Calculated properties

crystal & space group & system & method & remark & result & expt. \\
\hline
AlAs$_{0.9375}$P$_{0.0625}$/In$_{0.125}$Al$_{0.875}$As heterojunction, coherently strained to (001)-oriented GaAs & - & - & HSE06 with spin–orbit coupling & - & electron barrier from the first layer into the second 0.048 eV; hole barrier from the first layer into the second -0.166 eV; calculated first layer's gap 1.987 eV; calculated second layer's gap 1.869 eV & - \\
ordered Mg$_{0.5}$Zn$_{2.5}$Au$_2$ & C2/m & - & r2SCAN & - & bulk modulus 109 GPa & - \\
MgY2S3 & P-3m1 & neutral S vacancy (next to 6 Y), 24-atom cell & HSE12s & - & density of states within about 0.4 eV of the Fermi level 0.298 states/eV per atom & - \\
Sc$_6$Cu$_2$In & Immm & - & r2SCAN & - & magnetisation 0.048 T; spin polarisation at Fermi level 24 % & - \\
C$_7$H$_3$F$_2$N & P2$_1$/m & at 1.5 GPa & optB88-vdW & doubtful & hole mass (harmonic mean over directions) 2.912 m_e & - \\
Nb3Fe8Sn & P3m1 & - & r2SCAN & - & field gradient Vzz (Sn) 0.83 ×10²¹ V/m²; field gradient's asymmetry (Sn) 0.00 & - \\
NaCl-type ytterbium(II) sulfide & - & - & revPBE & - & calculated band gap 0.00 eV & band gap = 1.0 eV (approximate) \\
MnP-type palladium monogermanide(011) surface & - & - & r2SCAN & on (011), S next to Pd, H to Ge & barrier to splitting gaseous H2S in r2SCAN 0.10 eV; barrier to splitting adsorbed H2S in r2SCAN 0.38 eV; transition-state energy for splitting H2S in r2SCAN 0.1 eV & - \\
Hf$_2$MoO$_4$(PO$_4$)$_2$ & Pbcn & - & r2SCAN shifted to the HSE06 gap & - & onset of direct absorption at 1 per μm 4.91 eV; calculated onset above band gap 0.12 eV; onset of direct absorption at 10 per μm 5.35 eV; direct absorption at 589 nm 0.00 per μm; efficiency of an ideal solar cell 0.5 μm thick by direct absorption 0.0 % & - \\
C$_{30}$H$_{14}$CuF$_8$O$_4$ & P$\bar{1}$ & - & r2SCAN+rVV10 & - & electron density of states mass 11 m_e; effective density of conduction states at 300 K 9.5e+20 per cm³; distance to the next conduction band of its spin 0.74 eV; distance to the conduction bottom of the other spin 0.71 eV; hole mass 23 m_e; hole density of states mass 8.6 m_e & - \\
Ni$_2$MnGe & Cmcm & - & r2SCAN & - & unscreened plasma energy of free electrons 4.35 eV; least unscreened plasma energy over polarisations 3.66 eV; lowest plasmon 17.35 eV; sunlight absorbed by an opaque piece 44 %; daylight through a 10 nm film 26 %; width of hyperbolic range 0.00 eV & - \\
trigonal BaMg$_2$Sb$_2$(0001)/rhombohedral Ga$_2$O$_3$(0001) interface & - & - & r2SCAN+rVV10 & - & work of separation 2.32 J/m²; shortest distance across 2.15 Å; interface dipole 0.304 eV & - \\
Pd$_7$GeAs$_2$ & I4/mmm & - & r2SCAN & - & electrons per atom (filled shells, As 4s) 1.6; band centre from the Fermi level (filled shells, As 4s) -12.34 eV; electrons per atom (filled shells, As 4p) 3.5; band centre from the Fermi level (filled shells, As 4p) -4.96 eV & - \\
Ti$_7$Sn$_4$(10$\bar{1}$1) surface & R$\bar{3}$m & film thickness 9.5 Å & PBEsol & - & calculated band gap 0.00 eV & - \\
Rh$_2$VGe & Cmcm & - & r2SCAN & - & field gradient Vzz (Ge) 10.8 ×10²¹ V/m²; field gradient's asymmetry (Ge) 0.40; quadrupole coupling size (Ge) 51.3 MHz; highest NQR line (Ge) 8.43 MHz & - \\
BAl4As4Sb & I-4m2 & +1.5% shear strain between [100] and [001] & HSE06 & - & calculated band gap 0.97 eV & - \\
ScHfC$_2$ & R$\bar{3}$m & - & PBEsol & - & density 8.35 g/cm³; energy above competing phases 129 meV/atom; states at Fermi level 0.45 per eV per atom & - \\
CsNa$_2$Be$_6$(BO$_3$)$_5$ & C2 & - & r2SCAN & - & elastic constant (C44) 68.2 GPa; elastic constant (C55) 60.7 GPa; elastic constant (C66) 18.3 GPa; elastic constant (C15) -12.3 GPa; elastic constant (C25) 8.9 GPa; elastic constant (C35) 38.4 GPa & - \\
GdAu$_3$O$_6$(10$\bar{1}$1) surface & R$\bar{3}$ & - & r2SCAN & - & surface energy 1.14 J/m² & - \\
CaAg$_4$In$_8$ & I4/mmm & - & r2SCAN & - & colour CIELAB (L*) 90; colour CIELAB (a*) 2; colour CIELAB (b*) -1; colour CIELAB (C*) 2 & - \\
orthorhombic MgGeN2 & Pna21 & Mn substituting for Ge, 1 in 8 & LDA & doubtful & calculated widest gap near the Fermi level 0.714 eV & MgGeN2 (Pna21): band gap = 4.28 eV (film, optical transmittance) \\
tetragonal perovskite strontium tin oxide & - & - & r2SCAN & - & electron mass (in the ab plane) 0.32 m_e; electron mass (along c) 0.28 m_e & - \\
PbFeBr5 & C2/c & - & r2SCAN+U+rVV10 & - & electron mass (at 2° from a) 11 m_e; electron mass (along b) 16 m_e; electron mass (at 2° from the normal to the ab plane) 48 m_e & - \\
Y3IrAl3SnSi & P-6 & - & r2SCAN & - & reflectance (450 nm) 50 %; reflectance (550 nm) 49 %; reflectance (633 nm) 49 %; reflectance (650 nm) 49 % & - \\
AlVO4 & Cmcm & - & r2SCAN & - & formation energy -2.84 eV per atom & - \\
Ba$_5$O$_4$ & I4/m & - & r2SCAN+rVV10 & - & field gradient Vzz (O) -0.66 ×10²¹ V/m²; field gradient's asymmetry (O) 0.67; quadrupole coupling size (O) 0.408 MHz; highest NQR line (O) 0.114 MHz & - \\
Sr$_2$AgAu$_4$Zn$_3$ & P$\bar{4}$m2 & - & r2SCAN & - & unscreened plasma energy of free electrons 5.32 eV; least unscreened plasma energy over polarisations 4.53 eV; lowest plasmon 8.09 eV; plasmonic quality −ε1/ε2 at 633 nm 0.89; sunlight absorbed by an opaque piece 26 %; daylight through a 10 nm film 31 % & - \\
BaSr7Ca4 & Cm & - & r2SCAN & - & cohesive energy 1.85 eV/atom; density 2.39 g/cm³ & - \\
rock-salt KF(100)/rhombohedral MnTiO$_3$(0001) interface & - & - & r2SCAN+rVV10 & - & work of separation 0.725 J/m²; shortest distance across 2.11 Å; interface dipole -1.54 eV & - \\
Mg$_2$PtSi & P6$_3$/mmc & negative charge carriers (e⁻) & HSE06 with spin–orbit coupling & - & Seebeck coefficient at 900 K (doping 1e+18 per cm³) 3 μV/K; Seebeck coefficient at 900 K (doping 1e+19 per cm³) 3 μV/K; Seebeck coefficient at 900 K (doping 1e+20 per cm³) 3 μV/K; Seebeck coefficient at 900 K (doping 1e+21 per cm³) 1 μV/K & - \\
CaIrP & P$\bar{6}$m2 & - & RPA@r2SCAN & - & formation energy -0.85 eV per atom & - \\
AlLa$_2$ & P4/mmm & at the lattice parameters of MgLa$_2$ & r2SCAN & - & resistivity times mean free path, ρλ (along c) 31.21 10⁻¹⁶ Ω m² & - \\